Simulation summary

- zinc blende ZnS: PBEsol+D3 average volume per atom 19.1 Å3/atom [lab value: volume = 19.09 Å³/atom (diffraction)]
- orthorhombic Nd$_{3}$Cu$_{4}$Sn$_{4}$ (space group Immm): DFT (r2SCAN) average volume per atom 21.8 Å3/atom